What is the electron affinity of molybdenum? It is 72 kJ/mol.